Task: estimate the DFT (r2SCAN) result for LiV2S4 (#12).
Answer: crystallographic density D_x 3.27 g/cc, E_hull (compound itself excluded from the hull) -9 meV per atom, cohesive energy 4.49 eV atom⁻¹ and D(E_F) 0.38 per eV per atom

Task: estimate the DFT (r2SCAN) result for Lu2Au2In (P4/mbm).
Answer: compression modulus 98 GPa

Q: What does DFT (PBEsol) give for Pb4SnTe5 (#139)?
A: The harmonic mean of the directional hole effective masses is 0.102 m_0, the G_VRH is 27.92 GPa, the aggregate Young's modulus Y (VRH) is 69.45 GPa, the elastic modulus C11 is 81.01 GPa and the elastic modulus C12 is 50.53 GPa.

Measurements on LaSe (Fm-3m) find a resistivity of 54.1 μΩ cm.
Task: estimate the DFT (PBEsol) result for rock-salt LaSe (remark: doubtful).
Answer: resistivity ρ at 300 K 18.4 micro-ohm cm

Q: What does r2SCAN+rVV10 give for BaGeP2S6 (#4)?
A: The low-frequency dielectric constant is 11.6.

Measurements on BP (F-43m) find a static permittivity of 11 (zincblende, 300 K).
Q: What does DFT (PBEsol) give for zinc-blende BP (#216)?
A: The low-frequency dielectric constant is 9.5.

Task: estimate the r2SCAN+D4 result for LiMoO3Cl (#11).
Answer: magnetic moment 0.00 Bohr magnetons per atom

Task: estimate the MACE-MPA-0+D3(BJ) (machine-learned potential) result for NaTlSe2 (#166).
Answer: compression modulus 39 GPa

Task: estimate the DFT (r2SCAN) result for K4CdP2 (#166).
Answer: electronic contribution to the dielectric constant 4.46

Task: estimate the DFT (PBEsol) result for CdSnPBi (#160).
Answer: atomic volume 30.7 A^3/atom

Task: estimate the CHGNet 0.3.0 (machine-learned potential) result for FeNbO2Se2 (#65) (remark: not the ground state).
Answer: lowest optical phonon frequency at Γ (imaginary shown as negative) -156.0 cm^-1

Task: estimate the DFT (r2SCAN) result for Zr2Cd (#139).
Answer: magnetic moment 0.00 Bohr magnetons per atom

Task: estimate the revPBE+D3 result for the (100) surface of HgCd2SeTe2 (I-4m2) (6.9 Å film).
Answer: surface ionization potential (IP) 5.11 eV

Q: What does PET-OMat, quasi-harmonic to first order (on a structure that the potential relaxed and DFT didn't) give for Li4UO5 (#87)?
A: The MLIP-predicted CLTE at T = 300 K, averaged over the three axes is 24.2 ×10⁻⁶ K⁻¹, the linear thermal expansion coefficient along the a axis at 300 K from a machine-learning potential is 32.0 ×10⁻⁶ K⁻¹, the b-axis CTE at 300 K (ML potential) is 32.0 ×10⁻⁶ K⁻¹ and the thermal expansion coefficient along the c axis at 300 K from a machine-learned potential is 8.5 ×10⁻⁶ K⁻¹.

Q: What does r2SCAN+rVV10 give for CoAlSb2Se6 (#26)?
A: The ΔH_f is -0.46 eV atom⁻¹.

Experimentally, unstrained Ge2SSe (alloy, Pnma) has a smallest direct gap of 1.38 eV (polarised absorption and photoreflectance).
Q: What does DFT-LDA give for Ge2SSe (Pmn21) (+0.8% biaxial strain in the (010) plane)?
A: The calculated smallest direct gap is 1.025 eV.

Task: estimate the DFT (PBEsol) result for ScAl2N3 (#156).
Answer: low-frequency dielectric constant 10.4

Task: estimate the PET-OMat-S (machine-learned potential) result for the neutral Co_Li defect in LiScCoH5 (#129) (32-atom simulation cell, with respect to the elemental phases).
Answer: formation energy E_f 2.59 eV

Q: What does DFT (PBEsol) give for Ga-I (+0.5% [100] uniaxial strain)?
A: The electronic density of states near the Fermi level (within about 0.2 eV) is 0.223 states/eV per atom, the mean Fermi speed is 7.890 10⁵ m/s, the orientationally averaged unscreened plasma frequency is 6.318 eV and the direction-averaged resistivity scaling figure of merit (ρ_0λ) is 15.08 10⁻¹⁶ Ω m².

Q: What does r2SCAN+rVV10 give for TiNiGeSb (#129)?
A: The atomic volume is 16.2 A^3/atom.

Task: estimate the DFT-LDA result for Sr2TiSnO6 (#123) (remark: doubtful: it includes the strain energy of another functional's geometry).
Answer: ΔH_f -3.02 eV atom⁻¹

Task: estimate the r2SCAN with independent particles and G0W0's gap, at long wavelengths result for LuMgScSe4 (#74) (gap: G0W0, wavelength: 450, thickness: 500).
Answer: static refractive index in the independent-particle approximation 2.34 and independent-particle birefringence Δn in the long-wavelength limit 0.018

Task: estimate the DFT (r2SCAN) result for Sc3Nb2N6 (#12).
Answer: atomic volume 11.7 A^3/atom

Experiment gives unstrained CdS (F-43m) a volume of 24.81 Å³/atom (diffraction).
Task: estimate the DFT-LDA result for zinc-blende CdS (F-43m) (-2.25% biaxial strain in the (111) plane).
Answer: atomic volume 23.5 A^3/atom